| compound | symmetry | case | functional | result | measured |
|---|---|---|---|---|---|
| MoTi | Cmmm | (100) surface, 10.9 Å thick film | SevenNet-0 (machine-learned potential) | surface energy 2.4 J/m² | - |
| FeMgK2F6 | Immm | double counting: following, kelvin: 600 | PBEsol+DMFT at 600 K, paramagnetic | paramagnet's largest lasting local moment along one axis by DMFT 3.9 μB; largest instantaneous local moment along one axis by DMFT 3.93 μB | - |
| K2NaMnF6 | I4/mmm | - | r²SCAN | density 3.16 g/cm³; energy above competing phases -30 meV/atom; cohesive energy 4.16 eV/atom | - |
| Cd2BaGeSi | I4mm | - | r²SCAN | net magnetic moment 0.0 μB per atom | - |
| Ruddlesden-Popper barium orthostannate | - | - | rigid-ion Morse (force field) | volume 16 Å³ per atom | volume 16.17 Å³/atom (diffraction) |
| AlScSe3 | Pm | - | r2SCAN+rVV10 | static dielectric constant 11 | - |
| ZnSr6H12Br2 | P-3 | - | r²SCAN | density 3.97 g/cm³; cohesive energy 2.86 eV/atom | - |
| Ra2OSe | Pmmn | - | r²SCAN | volume 33 Å³ per atom | - |
| Y3Mn5Fe | P1 | - | r²SCAN | net magnetic moment 0.2 μB per atom | - |
| delta2-molybdenum mononitride | - | - | r²SCAN | density 9.09 g/cm³; cohesive energy 5.43 eV/atom; states at Fermi level 0.854 per eV per atom | MoN (hexagonal): density 9.18 g/cm³ (theoretical (full) density) |
| Y2ZnFeO6 | P21/c | - | r2SCAN+U | density 5.84 g/cm³; energy above competing phases 31 meV/atom | - |
| Ga3Au7Ni2 | Pmmm | - | r²SCAN | density 14.90 g/cm³; energy above competing phases 42 meV/atom; cohesive energy 3.62 eV/atom; states at Fermi level 0.35 per eV per atom | - |